First-principles data

tetragonal ZrAu<sub>2</sub>Zn (P4/mmm) was studied in PBEsol, where its electrical resistivity at 300 K equals 15 μΩ-cm.
Within r²SCAN, monoclinic TlEuW<sub>2</sub>O<sub>8</sub> (C2/c) is found to have an average atomic basin volume of thallium from Bader analysis of 25.8 Å³, an average atomic basin volume of europium from Bader analysis of 14.7 Å³, an average atomic basin volume of tungsten from Bader analysis of 9.2 Å³ and an average atomic basin volume of oxygen from Bader analysis of 13.2 Å³.
Within r2SCAN+rVV10, triclinic PdC<sub>6</sub>N<sub>4</sub>H<sub>8</sub>Cl<sub>2</sub> (P-1) is found to have an energy above the convex hull of 268 meV atom⁻¹, an atomisation energy per atom of 4.48 eV atom⁻¹ and a ρ of 2.28 g cm⁻³.
Measurements on unstrained Pb4Ga4GeS12 (P-421c) find a band gap of 2.35 eV (optical spectrum). tetragonal Pb<sub>4</sub>Ga<sub>4</sub>GeS<sub>12</sub> (P-42<sub>1</sub>c) ((001) in-plane biaxial strain of +3.6%) was studied in DD-PBE0, where its calculated direct band gap equals 3.438 eV.
Within r²SCAN, tetragonal CrFeIr<sub>6</sub> (P4/mmm) is found to have an optical dielectric constant (real part, 633 nm) of -9.1 and an imaginary part of the dielectric constant at a wavelength of 633 nm of 40.
monoclinic Tl<sub>2</sub>CeSnTe<sub>4</sub> (P2/m) was studied in r2SCAN+rVV10, where its per-atom electron population of the occupied Sn(5s) states equals 1.8, its tin 5s band centre (filled states only, Fermi level at zero) equals -6.00 eV, its per-atom electron population of the occupied Sn(5p) states equals 2.0, its per-atom electron population of the occupied Te(5s) states equals 1.7, its tellurium 5s band centre (filled states only, Fermi level at zero) equals -10.62 eV and its per-atom electron population of the occupied Te(5p) states equals 4.3.
Within r2SCAN+DMFT at 600 K with a fixed double counting, paramagnetic, tetragonal Co<sub>4</sub>Rh<sub>4</sub>IrBe<sub>3</sub> (P4/mmm) (double counting: fixed, bands: r2scan, kelvin: 600) is found to have a DMFT gap in the paramagnetic phase of 0.0 eV, a largest screened local moment along one axis from paramagnetic DMFT of 1.09 μ_B and a largest instantaneous local magnetic moment along one axis from DMFT of 1.73 μ_B.
Within HSE06+D3, monoclinic Al<sub>2</sub>S<sub>2</sub>IBr (Cm) (applied [010]–[100] shear of +1.2%) is found to have a calculated direct band gap of 2.846 eV, a strain energy E<sub>s</sub> of 0.067 meV atom⁻¹ and a σ<sub>shear</sub> of 0.064 GPa.
Ba3U4O12 (C2/m) was studied in r2SCAN+U, where its electron effective mass along b equals 2.3 mₑ, its electron mass 5° off the a-axis equals 8.9 mₑ and its effective electron mass at 5° to the ab-plane normal equals 19 mₑ.
Within an index that was given by hand, rhombohedral Os<sub>4</sub>GaGe<sub>3</sub> (R3) (gap: HSE06) (remark: with an index that was given by hand) is found to have a best focus (BF) difference between two pitches on the photomask of 5.8 nm, a thickness needed to block 193 nm light to OD 3 of 40 nm, a dense L/S contrast of the mask of 94.3 %, a film n at 193 nm of 2.20 and an extinction coefficient κ of the film at a wavelength of 193 nm of 2.60.
Within r2SCAN + SOC, conduction electrons in barite-type CsClO<sub>4</sub> is found to have a highest power factor normalised by the relaxation time at room temperature of 3.1 ×10¹⁰ W/(m K² s), a highest power factor normalised by the relaxation time at 600 K of 8.4 ×10¹⁰ W/(m K² s) and a highest power factor normalised by the relaxation time at 900 K of 15 ×10¹⁰ W/(m K² s).
Within PBEsol, BaSrCo2O6 (P4/mmm) (started as P4/mmm) is found to have a density of states N(E) averaged over approximately E<sub>F</sub> ± 0.2 eV of 0.697 states/eV per atom, a spin polarisation in the vicinity of the Fermi level of -75.28 % and a maximum spin magnetic moment on a single atom of 1.882 μ_B.
Within r2SCAN+rVV10, orthorhombic Ba<sub>2</sub>AuZrS<sub>5</sub> (Cmc2<sub>1</sub>) is found to have a shortest Au–S distance of 2.33 Å, a shortest Zr–S distance of 2.47 Å and a shortest Ba–S distance of 3.07 Å.
The (100) face of cubic Th<sub>6</sub>Mn<sub>23</sub> (Fm-3m) was studied in r²SCAN, where its surface energy per unit area equals 1.5 J m⁻².
triclinic LaAgW<sub>2</sub>O<sub>8</sub> (P-1) was studied in r²SCAN, where its C24 equals 18.1 GPa, its C25 equals -18.8 GPa, its C26 equals -14.2 GPa, its C34 equals 7.4 GPa, its C35 equals -8.6 GPa and its C36 equals -5.3 GPa.
hexagonal YNiRh (P-6m2) was studied in HSE06, where its E<sub>f</sub> equals -0.6 eV atom⁻¹.